Within r2SCAN meta-GGA, monoclinic Nb2VW2Mo4 (space group #12) is found to have a hyperbolic window width of 0.00 eV and a mean imaginary dielectric constant ε₂ due to interband transitions at wavelengths of 800 to 2500 nm of 39. Within r2SCAN meta-GGA, Mg4NiSb (space group Immm) is found to have a nickel electric field gradient (Vzz) of 2.95 ×10²¹ V/m², an asymmetry parameter of the electric field gradient at Ni of 0.19, a magnitude of the Ni quadrupole coupling constant of 11.5 MHz, a highest NQR transition frequency for Ni of 5.81 MHz, an antimony electric field gradient (Vzz) of 12.7 ×10²¹ V/m² and an asymmetry parameter of the electric field gradient at Sb of 0.51. Within r2SCAN meta-GGA, filled skutterudite LaPt4Ge12 is found to have a real part of the dielectric function at 633 nm of 6.2 and an imaginary relative permittivity (2nk) at 633 nm of 16. trigonal Se (space group #152) (biaxial ε∥ = -2%, (10-10) plane) was studied in PBEsol+D3(BJ), where its calculated Eg^dir equals 0.354 eV. As measured, unstrained Se (P3221) has a smallest direct gap of 1.95 eV (at an unstated temperature). cubic Cs4KHg3F12 (space group #229) was studied in HSE06 hybrid DFT, where its calculated band gap equals 0.00 eV. Within Boltzmann equation in r²SCAN+U, with Mn's mass set to 24.3, MnAl2O4 spinel (space group #227) (temperature: 300, mass of: Mn, mass: 24.3) (remark: without scattering by spins) is found to have an orientation-averaged phonon thermal conductivity at 300 K from the Boltzmann transport equation using r²SCAN+U and a modified mass for one element of 22.14 W m⁻¹ K⁻¹, a phonon thermal conductivity κph in the best heat-conducting direction at 300 K with the mass of one atomic species altered (Boltzmann transport, r2SCAN with a Hubbard U correction) of 22.14 W m⁻¹ K⁻¹, a minimum over directions of the lattice thermal conductivity κl at 300 K from r2SCAN+U Boltzmann transport with mass substitution on one element of 22.14 W m⁻¹ K⁻¹, a κL,max/κL,min at 300 K with the mass of one element modified (r²SCAN+U, BTE) of 1.00, an isotopically pure κ_lat at 300 K (orientational average, phonon BTE, r²SCAN+U, mass substitution on one element) of 22.18 W m⁻¹ K⁻¹ and an a-axis phonon thermal conductivity κph at T = 300 K (Boltzmann transport, r2SCAN with Hubbard U, one element's mass artificially changed) of 22.14 W m⁻¹ K⁻¹. A substitutional Al impurity at the Nb site (Al_Nb) (7-fold site) in tetragonal Nb5Te4 (space group #87) (doped with 20% aluminum) was studied in DFT (PBEsol), where its density of electronic states g(E) within roughly 0.4 eV on either side of the Fermi level equals 0.523 states/eV per atom. The 121Sb nuclear gamma resonance (NGR) spectrum of hexagonal Ra2Zn2Sb2O (space group #194) was studied in r²SCAN+rVV10, where its Sb Mössbauer shift δ (w.r.t. InSb) equals 1.14 mm/s, its nuclear quadrupole coupling constant of antimony equals 9.07 mm/s, its antimony electric field gradient (Vzz) equals -20.7 ×10²¹ V/m² and its asymmetry parameter of the electric field gradient at Sb equals 0.00. Within r2SCAN meta-GGA, tetragonal Sr4CaAu5 (space group #123) is found to have a (ρλ)_max (worst transport axis) of 12.7 ×10⁻¹⁶ Ω m². orthorhombic NdBr2Cl (space group #63) was studied in r²SCAN+rVV10, where its ΔEf equals -2.36 eV atom⁻¹. triclinic Mn3Fe2Nb(PO4)6 (space group #1) was studied in HSE06 hybrid DFT, where its calculated direct band gap equals 1.69 eV. Within r2SCAN meta-GGA, trigonal SrAlRuO6 (space group #149) is found to have a calculated direct band gap of 0.20 eV. Within HSE06 with spin–orbit coupling, conduction electrons in monoclinic AgSnAsTe3 (space group #11) is found to have a S (900 K, doping 1e+18 cm⁻³) of -142 μV K⁻¹, a S (900 K, doping 1e+19 cm⁻³) of -287 μV K⁻¹, a S (900 K, doping 1e+20 cm⁻³) of -266 μV K⁻¹ and a S (900 K, doping 1e+21 cm⁻³) of -105 μV K⁻¹. A substitutional Si impurity at the As site (Si_As) in tetragonal NbO(AsO4) (space group #85) was studied in r²SCAN with HSE06 band edges, where its full width at half maximum of the emission band at 300 K for electron capture at charge 0 equals 0.75 eV. Within r2SCAN meta-GGA, tetragonal La2ScSnC (space group #123) is found to have an occupied Sn 5s band center relative to the Fermi level of -7.23 eV, a Sn 5p orbital occupancy per atom of 3.0, an occupied Sn 5p band center relative to the Fermi level of -1.93 eV, a C 2p orbital occupancy per atom of 3.3 and an occupied C 2p band center relative to the Fermi level of -2.16 eV. Within r2SCAN meta-GGA, orthorhombic Rb2PdTe2 (space group #71) is found to have a length of lattice vector a of 4.053 angstrom, a unit-cell edge length b of 8.169 angstrom, a lattice parameter c of 10.75 angstrom, a ρ_calc of 4.969 g cm⁻³, a mean nearest-neighbor separation of 3.074 angstrom and an average bond length from Rb to its 17 closest atoms of 4.142 angstrom. rhombohedral Zr3Au2Zn7 (space group #166) was studied in r2SCAN meta-GGA, where its ΔEf equals -0.36 eV atom⁻¹. Within r2SCAN meta-GGA, tetragonal HoCu4Al8 (space group #139) is found to have a copper electric field gradient (Vzz) of -2.14 ×10²¹ V/m², an asymmetry parameter of the electric field gradient at Cu of 0.60, a magnitude of the Cu quadrupole coupling constant of 11.4 MHz and a highest NQR transition frequency for Cu of 6.01 MHz. Within PBEsol+DMFT, B2 CoGa (under 9 GPa) is found to have a highest long-lived on-site d-electron moment in the paramagnetic (PM) phase of 0.189 Bohr magnetons, a max. instantaneous d moment of 1.349 Bohr magnetons and a quasi-particle mass in units of the bare band mass of 1.440. Ta6PdPt (space group Pm-3) was studied in MACE-MPA-0 (machine-learned potential), where its bulk elastic modulus equals 258 GPa. Within r2SCAN meta-GGA, tetragonal Cu4As (space group #87) (under uniaxial strain of +1.2% in the [110] direction) (remark: without LO-TO splitting) is found to have a highest optical phonon frequency at Γ of 205 cm⁻¹. Within r2SCAN meta-GGA, tetragonal CaTiIr2Si (space group #119) is found to have a DOS at EF of 0.66 per eV per atom. monoclinic Er2Si2O7 (space group #14) (at T = 300 K) was studied in r2SCAN meta-GGA, where its intragranular κ_lat along the a axis (grain size 100 nm) equals 3.8 W m⁻¹ K⁻¹, its lattice thermal conductivity along the b axis within a single 100 nm grain equals 3.5 W m⁻¹ K⁻¹ and its lattice thermal conductivity κL of an individual 100 nm crystallite along the c axis equals 3.9 W m⁻¹ K⁻¹. Within r²SCAN+rVV10, Ba3Hg3Bi4 (space group I-43d) is found to have a net magnetic moment μ of 0.00 μB per atom. Within r2SCAN meta-GGA, trigonal Li2Sr3Zn2P4 (space group #164) is found to have a lithium electric field gradient (Vzz) of 0.41 ×10²¹ V/m², an asymmetry parameter of the electric field gradient at Li of 0.00, a magnitude of the Li quadrupole coupling constant of 0.396 MHz, a highest NQR transition frequency for Li of 0.198 MHz, a zinc electric field gradient (Vzz) of -0.83 ×10²¹ V/m² and an asymmetry parameter of the electric field gradient at Zn of 0.00. Cs2RbAcCl6 (space group C2/m) was studied in HSE06 hybrid DFT, where its calculated direct band gap equals 6.52 eV, its calculated band gap with SOC equals 6.41 eV and its calculated spin-orbit-corrected direct band-gap energy equals 6.44 eV. padmaite (BiPdSe) (start: r²SCAN) was studied in G0W0 from r²SCAN, where its inelastic lifetime τ of 2 eV electrons in the G0W0 approximation equals 8.2 fs and its G0W0 electron inelastic mean free path at 2 eV equals 2.5 nm. Sc5Te6 (space group C2/m) was studied in r²SCAN+rVV10, where its ε″ (interband, 3 eV) equals 7.1 and its ε″ (interband, 5 eV) equals 7.8. monoclinic FePdPt (space group #15) was studied in r2SCAN meta-GGA, where its mean Bader atomic volume of iron equals 10.4 Å³, its mean Bader atomic volume of palladium equals 15.0 Å³ and its mean Bader atomic volume of platinum equals 17.6 Å³. Within r2SCAN meta-GGA, tetragonal LaMgRhSn2 (space group #129) (remark: metallic, and in good metals electrons carry most of the heat) is found to have a bulk-to-shear modulus ratio of 2.30, a compressional wave velocity of 4.20 km/s, a transverse acoustic velocity of 2.21 km/s, an average sound speed v_avg of 2.47 km/s, a Debye temperature θD of 254 K and a lower limit of lattice thermal conductivity of 0.57 W m⁻¹ K⁻¹. Within HSE06 with spin–orbit coupling, Ag9GaS6 (space group P1) is found to have an intrinsic conductivity normalised by the scattering time τ along the axis of highest σ at 600 K of 0.0012 ×10¹⁸ per Ω m s, an intrinsic conductivity normalised by the scattering time τ along the axis of highest σ at 900 K of 0.040 ×10¹⁸ per Ω m s, an undoped electrical conductivity over relaxation time along the second principal axis at 600 K of 0.0011 ×10¹⁸ per Ω m s, an undoped electrical conductivity over relaxation time along the second principal axis at 900 K of 0.035 ×10¹⁸ per Ω m s, a lowest principal conductivity over scattering time at 600 K without doping of 0.00094 ×10¹⁸ per Ω m s and a lowest principal conductivity over scattering time at 900 K without doping of 0.031 ×10¹⁸ per Ω m s. rhombohedral Sc3MnRh4 (space group #166) was studied in r2SCAN meta-GGA, where its magnetic moment at the Mn site equals 4.07 Bohr magnetons.